Computed values

formula	space group	case	functional	remark	result	expt.
HfNiAs	P-6m2	-	r²SCAN	-	mean Bader charge (Hf) 1.74 e; mean Bader charge (Ni) -0.67 e; mean Bader charge (As) -1.07 e	-
HgCu2SiSe2S2	Fmm2	fluorine-for-sulfur substitution, in the growth that favours it most	r2SCAN with HSE06 band edges	-	formation energy with Fermi level in mid gap 0.93 eV	-
CdI2-type tin diselenide	-	temperature: 300	Boltzmann equation in r2SCAN+rVV10	-	mean lattice thermal conductivity at 300 K by the Boltzmann equation in r2SCAN 6.99 W/(m K); lattice thermal conductivity in its worst direction at 300 K by the Boltzmann equation in r2SCAN 1.51 W/(m K); ratio of the best direction's lattice thermal conductivity to the worst's at 300 K by the Boltzmann equation in r2SCAN 6.45; mean width of the phonons, as a share of their frequency, at 300 K by the Boltzmann equation in r2SCAN 1.54 %; share of the lattice thermal conductivity that is tunnelling between modes at 300 K by the Boltzmann equation in r2SCAN 1.07 %	thermal conductivity = 0.9 W/(m K) (single crystal, along c, 300 K, laser flash)
In3AsP2	Cc	C on P's site, site 4a at 0.38 0.42 0.13	HSE06	-	transition level above valence band (0/-1) 0.03 eV; transition level below conduction band (0/-1) 1.04 eV	-
AgTaSc	P4/nmm	-	r²SCAN	-	permittivity at 633 nm (ε1) 2.9; permittivity at 633 nm (ε2) 21	-
Hf2Cl4I3Br	P1	-	LDA	doubtful: it includes the strain energy of another functional's geometry	formation energy -1.71 eV per atom	-
Tm5S7	C2/m	(31-1)-oriented surface	r2SCAN+rVV10	-	work function 2.90 eV	-
Ta4Fe3Ru	P4/mmm	-	r²SCAN	-	sizes of spin moments (with spin-orbit coupling, Ta) 0.21 μB; net spin moment (with spin-orbit coupling) 3.81 μB per formula unit	-
Sc6PtSe3S2	C2/m	-	r²SCAN	-	states at Fermi level with spin-orbit coupling 0.47 per eV per atom	-
MgZrN2	R-3m	interstitial Mg, in the growth that favours it most	r2SCAN with HSE06 band edges	further charges may be stable	formation energy with Fermi level in mid gap 2.20 eV	-
Ta2WMo6	C2/m	-	r²SCAN	-	width of hyperbolic range 0.00 eV; mean interband ε2 from 800 to 2500 nm 35	-
OsYbO3	Cmcm	-	r²SCAN	-	electrons per atom (filled shells, O 2p) 4.9; band centre from the Fermi level (filled shells, O 2p) -5.54 eV	-
omega-phase zirconium	-	-	PBEsol	-	lowest optical phonon at the zone centre (negative if imaginary) 67.63 cm⁻¹	-
GaCs5As2	R-3m	-	r2SCAN+rVV10	-	net magnetic moment 0.05 μB per atom	-
Ti2GeSi	P2_1/m	oxygen at an interstitial site	r²SCAN	-	binding energy of one added O atom 1.63 eV; volume that one added O atom takes up 10.6 Å³; change of the cell's net moment with one O atom added 0.00 μB	-
CdZrF6	Fm-3m	-	AFQMC on the volume (with the RPA's size correction)	-	bulk modulus by AFQMC 74.8 GPa; volume by AFQMC 18.79 Å³ per atom; correction by AFQMC to the volume -0.8 %	-